r2SCAN+rVV10 run on orthorhombic Al(SCN)S (Pmn2₁, no. 31) finished: formation energy = -0.5 eV/atom
r2SCAN+rVV10 run on hexagonal La₅Ge₃C (P6₃/mcm, no. 193) finished: density = 6.32 g/cm³, energy above competing phases = 95 meV/atom, cohesive energy = 5.30 eV/atom, states at Fermi level = 0.95 per eV per atom
AM05 run on cubic LiAg₇ (Fm3̄m, no. 225) finished: volume = 17 Å³/atom
HSE06@PBE run on half-Heusler lithium zinc phosphide finished: calculated band gap = 1.9 eV [measured: band gap = 2.04 eV (direct)]
r2SCAN run on hexagonal LiSrBr₃ (P6₃/mmc, no. 194) finished: formation energy = -2.1 eV/atom
r2SCAN+rVV10 run on trigonal Cu₂ScS₂(0001) surface (P3̄m1, no. 164) finished: surface energy = 0.5 J/m2
r2SCAN run on Co2GeO6 (C2/m) finished: density = 5.64 g/cm³, cohesive energy = 4.67 eV/atom
r2SCAN run on hexagonal RbKPd (P6₃/mmc, no. 194) finished: density = 3.66 g/cm³, cohesive energy = 1.79 eV/atom
r2SCAN run on rock salt columbium carbide (Fm3̄m, no. 225) finished: density of states within about 0.2 eV of the Fermi level = 0.352 states/eV per atom, mean Fermi velocity = 8.493 10⁵ m/s, Drude plasma energy (mean over directions) = 7.660 eV, resistivity times mean free path, ρλ (mean over directions) = 7.158 10⁻¹⁶ Ω m²
r2SCAN run on hexagonal Ba₂TaMoO₆ (P6₃/mmc, no. 194) finished: magnetic moment = 0.0 μB/atom
AM05 run on cubic W (wolfram) (Im3̄m, no. 229) finished: volume = 16 Å³/atom [measured: volume = 15.85 Å³/atom (298 K, diffraction)]
r2SCAN run on ordered Hf₀.₅Zr₀.₅O₂ (P2₁, no. 4) finished: bulk modulus = 214 GPa
r2SCAN+rVV10 run on orthorhombic PdSeS (P2₁2₁2₁, no. 19) finished: volume = 21 Å³/atom
PBEsol run on rhombohedral CoO (cobaltous oxide) (R3m, no. 160), -3% biaxial strain parallel to (0001) finished: lattice constant a = 3.045 Å, lattice constant c = 7.693 Å, density = 6.043 g/cm³, mean distance to the nearest neighbour = 1.857 Å, strain normal to the (0001) plane = 3.474 % [measured: unstrained CoO (Fm-3m): density = 6.44 g/cm³ (single crystal, 298 K)]
r2SCAN run on orthorhombic Cs₂SnBi₂ (Ibam, no. 72), gap: own, wavelength: 589, thickness: 500 finished: calculated height of the onset of absorption above the band gap = 0.28 eV, calculated Kane energy of the transition across the least direct gap = 1.51 eV
r2SCAN run on tetragonal Zr₂Ag (I4/mmm, no. 139) finished: density = 7.55 g/cm³, energy above competing phases = -16 meV/atom, cohesive energy = 4.85 eV/atom, states at Fermi level = 0.53 per eV per atom
r2SCAN run on WC-type zirconium monotelluride (remark: doubtful) finished: density of states within about 0.2 eV of the Fermi level = 0.128 states/eV per atom
PBEsol run on rock-salt TiN (Fm-3m), -2.4% uniaxial strain along [110] finished: lowest optical phonon at the zone centre (negative if imaginary) = 525.0 cm⁻¹, electron-phonon coupling constant λ = 0.656, electrons' mean free path at 300 K = 4.571 nm
PBE run on monoclinic ordered Ta₀.₅Nb₀.₅Ga₃ (C2/m, no. 12), point defect V_Ga× (next to 8 Ga, 3 Nb and 1 Ta), 24 atoms per supercell, pure elements as reference finished: formation energy = 1.1 eV
PET-MAD-S 1.6 (machine-learned potential) run on rhombohedral Ga₂AsN₃ (R3, no. 146) finished: lowest optical phonon at the zone centre (negative if imaginary) = -315.6 cm⁻¹
r2SCAN run on trigonal Li₂NbAs₂ (P3̄m1, no. 164) (remark: the magnetic order is undecided) finished: largest atomic moment = 0.48 μB, magnetisation = 0.08 T, size of the spin polarisation at Fermi level = 0.0 %, lead of parallel spins over the best other order = -0.1 meV per magnetic atom
r2SCAN run on tetragonal WMoC (I4̄m2, no. 119) finished: bulk modulus = 315 GPa
GW (G₀W₀@r2SCAN) run on orthorhombic SbSeBr (antimony selenide bromide) (Pnma, no. 62) finished: calculated band gap = 2.1 eV [measured: band gap = 1.84 eV (SbSI type)]
r2SCAN run on Bi-doped Si(001) with +2% applied strain in Sb ambient (Δμ_Sb = −0.565 eV) finished: surface energy = 0.864 J/m², clearing potential = -1.12 eV, mean surface stress = 0.0774 N/m, distance to a phase boundary = 0.53 eV, segregation energy = -1.98 eV